Calculated properties

Cs2BaAs2O6 in C2/m by HSE06 → calculated energy band gap 5.24 eV
SrPbV2O8 in P-3 by r2SCAN → calculated energy band gap 2.81 eV
In2CrSnBr6 in P-1 by HSE06 → calculated energy band gap 2.69 eV
Tl3BiPu2S6 in C2/m by HSE06 → calculated energy band gap 1.83 eV
Rb2OsO2F4 in C2/m by HISS → calculated energy band gap 4.19 eV
YMg2Ni2 in I4/mmm by r2SCAN → calculated energy band gap 0.00 eV
In2AlP3 in Cmc2_1 by HSEsol → calculated energy band gap 2.15 eV
GeTiO4 in Cc, under biaxial strain of -1% in the (100) plane by evGW0@PBEsol → calculated energy band gap 7.33 eV
VRu2Cd in Fm-3m, at 10 GPa by r2SCAN → calculated energy band gap 0.00 eV
Fe9Ti3O16 in P-1 by r2SCAN+U → calculated energy band gap 1.03 eV
TaIr2Co in Amm2, cell parameters taken from MoIr2Co by PBEsol → calculated energy band gap 0.00 eV
Ca2Pd4Sn3 in Cmce by HSE06 → calculated energy band gap 0.00 eV
Ru3As7P5 in P1 by LDA → calculated energy band gap 0.66 eV
NiRh5 in Pmmm by r2SCAN → calculated energy band gap 0.00 eV
CaMgGe (001) surface in Pnma, 12.4 Å thick film by HSEsol+SOC → calculated energy band gap 0.34 eV
Rb2CaMgSb2 in P-4m2 by revTPSS → calculated energy band gap 1.38 eV
RbNaN4 in I41/amd by r2SCAN → calculated energy band gap 0.00 eV
RhPt2Sn in P4/mmm by HSE06 → calculated energy band gap 0.00 eV
Rb2NiO2 in I4/mmm by GW (G₀W₀@r2SCAN) → calculated energy band gap 4.16 eV
BaCa2PtO5 in Immm by HSE06 → calculated energy band gap 1.62 eV
CsAlSe2 in Ama2, on the lattice of CsAlTe2 by HSE06 → calculated energy band gap 3.10 eV
ordered LiTe0.5S1.5 in P2_1/c by HSE06 → calculated energy band gap 1.80 eV [measured: optical gap 1.95 eV (at an unstated temperature, from the optical absorption spectrum)]
HfSSe in P3m1, under biaxial strain of -2.4% in the (0001) plane by HSE06+D3(BJ) → calculated energy band gap 0.36 eV
K2CdCr2O8·2H2O in P-1 by HSE06 → calculated energy band gap 4.14 eV
ZnSiAsP in Cc by HSE06 → calculated energy band gap 1.81 eV
ordered Ga0.4Al0.6N (001) surface in I4/mmm, 10.3 Å thick film by HSE06 → calculated energy band gap 3.84 eV [measured: Ga0.4Al0.6N (alloy, wurtzite, P63mc): band gap 4.72 eV (film, 295 K, optical transmission)]
C2H3AuClN in P2_1/m, at a pressure of 1.5 GPa by rVV10 → calculated energy band gap 2.91 eV
Fe4GeSi4 in P4mm by r2SCAN → calculated energy band gap 0.00 eV
ordered GaSb0.5P0.5 in I-42d by G0W0 with spin-orbit coupling → calculated energy band gap 1.54 eV
KPdP in P21/c by r2SCAN+rVV10 → calculated energy band gap 0.00 eV
CrMnRuGe in F-43m by r2SCAN → calculated energy band gap 0.00 eV
1T-HfS2 by HSE06+D3(BJ) → calculated energy band gap 1.84 eV [measured: band gap 1.96 eV (1T octahedral layered)]